First-principles data

triclinic Li6Sb2O7 (#1) / r²SCAN / volume per atom 10 A^3/atom
tetragonal LiAgAlGaS4 (#82) / PBEsol / volume per atom 20 A^3/atom
orthorhombic YCu2 (#74) / BEEF-vdW / volume per atom 18 A^3/atom [experiment: volume = 18.07 Å³/atom (diffraction)]
MgAl2GeN4 (Pm) / SevenNet-0 (machine-learned potential) / volume per atom 11 A^3/atom
orthorhombic MnPd4Cu3Ni (#42) / MACE-MPA-0 (machine-learned potential) / volume per atom 14 A^3/atom
rhombohedral KBe2NpBr8 (#148) / r2SCAN+rVV10 / volume per atom 29 A^3/atom
tetragonal Cs2TeCl4I2 (#139), at 1.5 GPa / r2SCAN+rVV10 / volume per atom 33 A^3/atom
hexagonal Pt2SnSi2 (#194) / r²SCAN / volume per atom 18 A^3/atom
Sn2Ge2SSe3 (Pm), +2% biaxial strain in the (001) plane / rev-vdW-DF2 / volume per atom 27 A^3/atom
monoclinic Ba2CeReO6 (#12) / r2SCAN+U / volume per atom 15 A^3/atom
Y2Pt3Pd3 (Pmmm) / r²SCAN / volume per atom 17 A^3/atom
tetragonal SiO2 (silica) (#87) / r²SCAN / volume per atom 9 A^3/atom [experiment: SiO2 (P3221): volume = 12.55 Å³/atom (diffraction)]
cubic V3Al2N (#213) / r²SCAN / volume per atom 12 A^3/atom
tetragonal TiTaNi4 (#123) / r²SCAN / volume per atom 13 A^3/atom
monoclinic C14H13N3O6 (#4) / r2SCAN+rVV10 / volume per atom 10 A^3/atom
hexagonal W2AlC (#194) / r²SCAN / volume per atom 13 A^3/atom
monoclinic Si5Ge (#4) / Tersoff (force field) / volume per atom 19 A^3/atom
triclinic CePuVN4 (#2) / r²SCAN / volume per atom 13 A^3/atom
tetragonal MgAl2Se4 (#82) / r²SCAN / volume per atom 26 A^3/atom
orthorhombic CdMgSe2 (#36) / CHGNet 0.3.0 (machine-learned potential) / volume per atom 26 A^3/atom
orthorhombic Ag5VS4Br2 (#38) / r²SCAN / volume per atom 23 A^3/atom
Pb2HgSSe2 (I4mm) / PET-OMAD-S (machine-learned potential) / volume per atom 26 A^3/atom
tetragonal HfZr2Ag (#123), -2% biaxial strain in the (110) plane / OFR2 / volume per atom 20 A^3/atom
trigonal Ta4Nb2C3 (#157) / r²SCAN / volume per atom 14 A^3/atom